Measured properties

Ni3P (I-4, 32 atoms per cell, powder, X-ray diffraction) | lab-measured | unit cell volume 351.3 Å³, or 10.98 Å³ per atom
GeO2 (α-quartz type, P3221, Z = 3) | lab-measured | unit cell volume 121.5 Å³, or 13.50 Å³ per atom
Sb2MnO4 (Pb3O4 type, P42/mbc, Z = 4) | lab-measured | unit cell volume 451.1 Å³, or 16.11 Å³ per atom
ZrTl2PbSe4 (C2/c, 32 atoms per cell, 296 K, diffraction) | lab-measured | unit cell volume 893.8 Å³, or 27.93 Å³ per atom
ZnTe (F-43m, Z = 4, diffraction) | lab-measured | unit cell volume 223.6 Å³, or 27.96 Å³ per atom
InNi3N (Pm-3m, Z = 1, powder diffraction) | lab-measured | unit cell volume 56.82 Å³, or 11.36 Å³ per atom
Ga3Ge6Ni13 (P3121, 66 atoms per cell, X-ray diffraction) | lab-measured | unit cell volume 802.2 Å³, or 12.15 Å³ per atom
TiO (rock salt, Fm-3m, 8 atoms per cell, nominal composition, highly nonstoichiometric oxide) | lab-measured | unit cell volume 72.88 Å³, or 9.11 Å³ per atom
LaGa2 (P6/mmm, Z = 1, diffraction) | lab-measured | unit cell volume 71.12 Å³, or 23.71 Å³ per atom
BaB6 (cP7, Pm-3m, 7 atoms per cell) | lab-measured | unit cell volume 77.85 Å³, or 11.12 Å³ per atom
C9H9BrO3 (P21, 44 atoms per cell, 298 K, diffraction) | lab-measured | unit cell volume 489 Å³, or 11.11 Å³ per atom
Bi2P4O13 (C2/c, Z = 4, diffraction) | lab-measured | unit cell volume 1049 Å³, or 13.81 Å³ per atom
NiP4H16N2O16 (P-1, Z = 1, 301 K, diffraction) | lab-measured | unit cell volume 375 Å³, or 9.62 Å³ per atom
Sb2S3 (Pnma, 20 atoms per cell, X-ray diffraction) | lab-measured | unit cell volume 487.7 Å³, or 24.38 Å³ per atom
CsBF4 (Pnma, Z = 4, diffraction) | lab-measured | unit cell volume 435.4 Å³, or 18.14 Å³ per atom
TmIrSn (Fe2P type, P-62m, Z = 3) | lab-measured | unit cell volume 181.7 Å³, or 20.19 Å³ per atom
Rb3MgH5 (P4/ncc, 36 atoms per cell, diffraction) | lab-measured | unit cell volume 800.4 Å³, or 22.23 Å³ per atom
MgSO4 (Pnma, Z = 4, diffraction) | lab-measured | unit cell volume 272.4 Å³, or 11.35 Å³ per atom